Calculations on GaPdSr in #187 with r²SCAN yield a ΔE$_{hull}$ of 39 meV atom⁻¹, a cohesive energy (E$_{coh}$) of 3.59 eV atom⁻¹, a DOS at E$_F$ of 0.70 per eV per atom, an unrenormalised electronic heat capacity coefficient of 4.92 mJ/(mol K²) and a ρ of 5.93 g/cm^3.
Calculations on GaCa$_2$Ba in #123 with r²SCAN yield a ΔE$_{hull}$ of 85 meV atom⁻¹, a cohesive energy (E$_{coh}$) of 2.48 eV atom⁻¹, a DOS at E$_F$ of 0.67 per eV per atom, an unrenormalised electronic heat capacity coefficient of 6.32 mJ/(mol K²) and a ρ of 3.19 g/cm^3.
With r²SCAN, we obtain for Zn$_{11}$CoCa in #12 a ΔE$_{hull}$ of 50 meV atom⁻¹, a cohesive energy (E$_{coh}$) of 1.91 eV atom⁻¹, a DOS at E$_F$ of 0.35 per eV per atom, an unrenormalised electronic heat capacity coefficient of 10.7 mJ/(mol K²) and a ρ of 6.99 g/cm^3.
Calculations on NiCoLa in #74 with r²SCAN yield a ΔE$_{hull}$ of 88 meV atom⁻¹, a cohesive energy (E$_{coh}$) of 4.52 eV atom⁻¹, a DOS at E$_F$ of 0.48 per eV per atom, an unrenormalised electronic heat capacity coefficient of 3.42 mJ/(mol K²) and a ρ of 8.61 g/cm^3.
Calculations on RuMnP in #14 with r²SCAN yield a ΔE$_{hull}$ of 212 meV atom⁻¹, a cohesive energy (E$_{coh}$) of 4.77 eV atom⁻¹, a DOS at E$_F$ of 0.61 per eV per atom, an unrenormalised electronic heat capacity coefficient of 4.29 mJ/(mol K²) and a ρ of 8.23 g/cm^3.
Experimentally, AlCu (η, C2/m) has a density of 5.31 g/cm³. Calculations on AlCu in #62 with r²SCAN yield a ΔE$_{hull}$ of 31 meV atom⁻¹, a cohesive energy (E$_{coh}$) of 3.95 eV atom⁻¹, a DOS at E$_F$ of 0.21 per eV per atom, an unrenormalised electronic heat capacity coefficient of 0.96 mJ/(mol K²) and a ρ of 5.65 g/cm^3.
Calculations on W$_3$TiN$_4$ in #221 with r²SCAN yield a ΔE$_{hull}$ of 534 meV atom⁻¹, a cohesive energy (E$_{coh}$) of 6.28 eV atom⁻¹, a DOS at E$_F$ of 0.58 per eV per atom, an unrenormalised electronic heat capacity coefficient of 10.88 mJ/(mol K²), a ρ of 13.64 g/cm^3 and a ΔE$_f$ with SOC of -0.290 eV atom⁻¹.
With r²SCAN, we obtain for AuPtBaAs$_2$ in #129 a ΔE$_{hull}$ of 77 meV atom⁻¹, a cohesive energy (E$_{coh}$) of 4.18 eV atom⁻¹, a DOS at E$_F$ of 0.27 per eV per atom, an unrenormalised electronic heat capacity coefficient of 3.20 mJ/(mol K²), a ρ of 10.28 g/cm^3 and a ΔE$_f$ with SOC of -0.793 eV atom⁻¹.
Calculations on CuCo$_2$Nb in #123 with r²SCAN yield a ΔE$_{hull}$ of 112 meV atom⁻¹, a cohesive energy (E$_{coh}$) of 4.90 eV atom⁻¹, a DOS at E$_F$ of 0.15 per eV per atom, an unrenormalised electronic heat capacity coefficient of 1.36 mJ/(mol K²) and a ρ of 9.30 g/cm^3.
When Al3AuLa (I4mm) is measured, the Sommerfeld coefficient is 3.24 mJ/(mol K²) (from the heat capacity, on a polycrystal). Calculations on Al$_3$AuLa in #107 with r²SCAN yield a ΔE$_{hull}$ of 0.0 meV atom⁻¹, a cohesive energy (E$_{coh}$) of 4.35 eV atom⁻¹, a DOS at E$_F$ of 0.24 per eV per atom, an unrenormalised electronic heat capacity coefficient of 2.80 mJ/(mol K²), a ρ of 6.64 g/cm^3 and a ΔE$_f$ with SOC of -0.743 eV atom⁻¹.
Calculations on BaGa2Bi2 in I4/mmm with r2SCAN+rVV10 yield a ΔE$_{hull}$ of 101 meV atom⁻¹, a cohesive energy (E$_{coh}$) of 3.11 eV atom⁻¹, a DOS at E$_F$ of 0.30 per eV per atom, an unrenormalised electronic heat capacity coefficient of 3.50 mJ/(mol K²), a ρ of 7.91 g/cm^3 and a ΔE$_f$ with SOC of -0.427 eV atom⁻¹.
Calculations on ordered Ba$_{0.75}$Ca$_{0.25}$Ga in #12 with r²SCAN yield a ΔE$_{hull}$ of 101 meV atom⁻¹, a cohesive energy (E$_{coh}$) of 2.84 eV atom⁻¹, a DOS at E$_F$ of 0.84 per eV per atom, an unrenormalised electronic heat capacity coefficient of 3.94 mJ/(mol K²) and a ρ of 4.13 g/cm^3.
With r²SCAN, we obtain for ZnAuCuSc in #216 a ΔE$_{hull}$ of 72 meV atom⁻¹, a cohesive energy (E$_{coh}$) of 3.65 eV atom⁻¹, a DOS at E$_F$ of 0.50 per eV per atom, an unrenormalised electronic heat capacity coefficient of 4.68 mJ/(mol K²), a ρ of 9.63 g/cm^3 and a ΔE$_f$ with SOC of -0.462 eV atom⁻¹.
With r2SCAN+rVV10, we obtain for La$_5$P$_4$Se in #71 a ΔE$_{hull}$ of 3 meV atom⁻¹, a cohesive energy (E$_{coh}$) of 5.77 eV atom⁻¹, a DOS at E$_F$ of 0.22 per eV per atom, an unrenormalised electronic heat capacity coefficient of 5.2 mJ/(mol K²) and a ρ of 5.38 g/cm^3.
With r²SCAN, we obtain for LaSc5Al3 in P63/mcm a ΔE$_{hull}$ of 63 meV atom⁻¹, a cohesive energy (E$_{coh}$) of 4.18 eV atom⁻¹, a DOS at E$_F$ of 0.99 per eV per atom, an unrenormalised electronic heat capacity coefficient of 21.06 mJ/(mol K²) and a ρ of 3.62 g/cm^3.
Calculations on Ni$_7$Co$_3$ in #12 with r²SCAN yield a ΔE$_{hull}$ of 18 meV atom⁻¹, a cohesive energy (E$_{coh}$) of 4.67 eV atom⁻¹, a DOS at E$_F$ of 0.89 per eV per atom, an unrenormalised electronic heat capacity coefficient of 21.0 mJ/(mol K²) and a ρ of 9.21 g/cm^3.